Calculated properties

NH₆AsO₄ in I4̄2d, no. 122 by HSE06 hybrid DFT => atomic volume 9.7 Å^3/atom [expt.: volume 9.53 Å³/atom (diffraction)]
La₅Ni₂Au in I4/mcm, no. 140 by r2SCAN meta-GGA => μ_0M_s 0.071 T, spin polarization at the Fermi level -4 %
Sr2RuPt3Ge4 in P-4m2 by r2SCAN meta-GGA => N(EF) 0.40 per eV per atom
Sr₃Ca₂Sb₃ in P6₃/mcm, no. 193 by HSE06 hybrid DFT => calculated bandgap 0.09 eV
La₃ScS₆ in Pnnm, no. 58, 300 K by r2SCAN meta-GGA => lattice thermal conductivity (κl) along [100] 1.3 W/m-K, κph ∥ b 1.4 W/m-K, LTC along the c-axis 3.4 W/m-K
LaIn₂ in P6/mmm, no. 191, same cell size and shape as GdIn₂ by r2SCAN meta-GGA => calculated bandgap 0.00 eV
Mg(0001) (P6₃/mmc) on Sc₂O₂S(0001) (P6₃/mmc) by r2SCAN+rVV10 => shortest nearest-neighbour distance across the interface 2.11 Å, interface dipole potential 0.728 eV
film of SrTiO₃(110) (Pm3̄m) on SrIn₂O₄(001) (Pnma) by r2SCAN+rVV10 with HSE06 band edges => band offset VBM(SrTiO₃) − VBM(SrIn₂O₄) 0.0507 eV, band offset CBM(SrTiO₃) − CBM(SrIn₂O₄) -0.102 eV